DFT results

Q: What does HSE06 give for cubic PdScMg2 [F-43m, #216]?
A: The lowest Γ-point phonon frequency excluding acoustic modes (imaginary reported as negative) is 93.71 cm⁻¹.

Task: estimate the HSE06 result for orthorhombic NiMgCl4 [Imma, #74].
Answer: calculated E_g 4.41 eV

Q: What does PBEsol give for cubic NiNb3 [Pm-3n, #223]?
A: The bulk modulus is 198 GPa.

Task: estimate the r2SCAN result for cubic NbYBa2O6 [Pn-3, #201].
Answer: electric field gradient V_zz at Y 0.00 ×10²¹ V/m², electric field gradient V_zz at Nb 0.00 ×10²¹ V/m², electric field gradient V_zz at O -1.16 ×10²¹ V/m², quadrupole asymmetry parameter for oxygen 0.03, size of the O NMR quadrupolar coupling C_Q 0.721 MHz and highest O NQR frequency 0.216 MHz

Task: estimate the r2SCAN result for rhombohedral Co3Fe4 [R-3m, #166].
Answer: interband part of Im ε(ω) at a photon energy of 0.5 eV 36, interband part of Im ε(ω) at a photon energy of 0.75 eV 21, interband part of Im ε(ω) at a photon energy of 1 eV 16, interband part of Im ε(ω) at a photon energy of 1.25 eV 17, interband part of Im ε(ω) at a photon energy of 1.5 eV 17 and interband part of Im ε(ω) at a photon energy of 2 eV 16

Q: What does r2SCAN give for tetragonal GaMn7N2 [P4/mmm, #123]?
A: The crystal density is 6.43 g/cc, the energy above the lowest-energy combination of other phases is 3 meV per atom, the cohesive energy (E_coh) is 3.86 eV per atom and the total DOS at the Fermi energy is 0.45 per eV per atom.

Task: estimate the r2SCAN with HSE06 band edges result for C replacing As (CAs) in monoclinic ordered BeGeAs0.5P1.5 [C2, #5] (in the growth that favours it most).
Answer: E_f(q = 0, E_F = E_VBM) 2.58 eV and E_f(q = -1, E_F = E_VBM) 2.62 eV

Task: estimate the r2SCAN with HSE06 band edges result for N replacing P (NP) in wurtzite BP (in the growth that favours it most).
Answer: E_form (E_F at midgap) 3.23 eV

Task: estimate the r2SCAN + spin-orbit coupling result for TiNbNi2Si4 [P4mm].
Answer: net spin magnetization 0.15 T

Task: estimate the r2SCAN result for a (20-1) slab of monoclinic Au2La5 [C2/c, #15].
Answer: surface energy γ 0.86 J m-2

Q: What does r2SCAN+U and PBEsol+U give for Cu2FeSnS4 [P-42m]?
A: The maximum e_33 over all directions is 0.13 C/m², the maximum longitudinal piezoelectric strain constant is 1.6 pC/N, the max. shear d coefficient is 2.9 pC/N, the magnitude of the hydrostatic piezoelectric coefficient d_h is 0.0 pC/N, the maximum longitudinal piezoelectric voltage coefficient g_33* is 13.3 mV m/N and the square of the maximum thickness-mode electromechanical coupling factor is 0.1 %.

Task: estimate the r2SCAN+U result for CoTa2O6 [P321].
Answer: net magnetic moment μ 0.11 μB per atom

Task: estimate the r2SCAN result for tetragonal Ga4Ir5W [P4/mmm, #123].
Answer: W 5d PDOS at E_F (states/eV/W atom) 0.64, Ir 5d PDOS at E_F (states/eV/Ir atom) 0.37, Ga 4s PDOS at E_F (states/eV/Ga atom) 0.045 and Ga 4p PDOS at E_F (states/eV/Ga atom) 0.10

Task: estimate the r2SCAN result for tetragonal Al3Au4La2Si [P-4m2, #115].
Answer: interband part of Im ε(ω) at a photon energy of 3 eV 8.5 and interband part of Im ε(ω) at a photon energy of 5 eV 7.6

Q: What does vdW-DF-C09 give for a 2D slab of monoclinic CrLiBr4 [P2/m, #10] (3 layers)?
A: The cleavage energy is 0.40 J m-2.

Q: What does r2SCAN give for κ-Ga2O3 [Pna21]?
A: The crystal density is 6.13 g/cc, the energy above the lowest-energy combination of other phases is 16 meV per atom and the cohesive energy (E_coh) is 4.91 eV per atom.
As measured, Ga2O3 (C2/m) has a cohesive energy of 4.94 eV per atom (heats of formation). As measured, Ga2O3 (α, corundum, R-3c) has a density of 6.4666 g/cm³.

Task: estimate the r2SCAN result for orthorhombic Sr2Si.
Answer: mean Bader basin volume V_Bader of Sr 23.2 Å^3 and mean Bader basin volume V_Bader of Si 53.7 Å^3

Task: estimate the HSEsol result for pseudo-hollandite Cr5TlSe8.
Answer: calculated minimum direct energy gap 1.02 eV

Q: What does r2SCAN give for monoclinic In2Pd2Y [P21/m, #11]?
A: The number of 4d electrons per yttrium atom in filled states is 1.9, the centre of gravity of the occupied Y 4d states with respect to the Fermi energy is -2.53 eV, the number of 4d electrons per palladium atom in filled states is 9.3, the centre of gravity of the occupied Pd 4d states with respect to the Fermi energy is -3.22 eV, the number of 5s electrons per indium atom in filled states is 1.1 and the centre of gravity of the occupied In 5s states with respect to the Fermi energy is -5.90 eV.

Task: estimate the r2SCAN result for monoclinic ordered Ge0.5Si0.5 [P21, #4].
Answer: stiffness matrix element C44 75.8 GPa, stiffness matrix element C55 75.8 GPa, stiffness matrix element C66 75.8 GPa, stiffness matrix element C15 -0.2 GPa, stiffness matrix element C25 -0.1 GPa and stiffness matrix element C35 -0.2 GPa

Q: What does r2SCAN + spin-orbit coupling give for electron carriers in tetragonal BeZnS2 [I-42d, #122]?
A: The Seebeck coefficient at 300 K and a carrier concentration of 1e+18 cm⁻³ is -385 uV/K, the Seebeck coefficient at 300 K and a carrier concentration of 1e+19 cm⁻³ is -196 uV/K, the Seebeck coefficient at 300 K and a carrier concentration of 1e+20 cm⁻³ is -65 uV/K and the Seebeck coefficient at 300 K and a carrier concentration of 1e+21 cm⁻³ is -34 uV/K.

Task: estimate the B3LYP result for CsCl-type ZnTm.
Answer: formation energy -0.39 eV per atom

Task: estimate the r2SCAN+rVV10 result for monoclinic HgAsP [Cm, #8].
Answer: stiffness matrix element C44 21.7 GPa, stiffness matrix element C55 28.7 GPa, stiffness matrix element C66 12.6 GPa, stiffness matrix element C15 19.3 GPa, stiffness matrix element C25 -4.3 GPa and stiffness matrix element C35 33.8 GPa

Q: What does HSE06 give for trigonal SnTiScN [P-3m1, #164]?
A: The calculated E_g (with SOC) is 0.00 eV.

Task: estimate the r2SCAN result for orthorhombic FeLaO3 [Pnma, #62].
Answer: mean atomic volume 12.2 A^3/atom
In experiments on FeLaO3 (Pnma), the volume is 12.14 Å³/atom (275 K, diffraction).

Q: What does r2SCAN + spin-orbit coupling give for tetragonal CrLaSrO4 [I4mm, #107]?
A: The Cr orbital magnetic moment (spin quantization axis along c) is -0.022 μ_B and the Cr orbital magnetic moment (spin quantization axis along [1 −1 0]) is -0.024 μ_B.

Q: What does LDA give for monoclinic PtHfCa4O8 [P2/m, #10] (-3% biaxial strain in the (010) plane)?
A: The calculated E_g is 0.96 eV.

Q: What does r2SCAN+rVV10 give for cubic YN(100) deposited on tetragonal BaO2(001)?
A: The work of interfacial separation is 0.54 J m-2, the minimum atom–atom distance between film and substrate is 2.82 Å and the interfacial dipole energy is 0.47 eV.

Task: estimate the r2SCAN result for orthorhombic HgCu2SiO4 [Pmn21, #31] (-2.25% uniaxial strain along [010]).
Answer: energy difference ΔE with respect to the unstrained lattice 1.401 meV per atom and longitudinal stress in uniaxial tension (+) or compression (−) -1.599 GPa

Task: estimate the r2SCAN result for monoclinic Sr3Li4Ge2N6 [C2/m, #12] (at 300 K).
Answer: frequency ω at which the normalized cumulative κ_L reaches 50% 67 cm⁻¹ and frequency ω at which the normalized cumulative κ_L reaches 90% 262 cm⁻¹

Task: estimate the r2SCAN result for YMg2Al5 [I4/mmm].
Answer: mean Bader basin volume V_Bader of Y 15.7 Å^3, mean Bader basin volume V_Bader of Mg 6.6 Å^3 and mean Bader basin volume V_Bader of Al 24.8 Å^3

Task: estimate the HISS result for a (11-20) slab of hexagonal NaBC [P63/mmc, #194] (5.6 Å film).
Answer: valence band maximum below the vacuum level 3.27 eV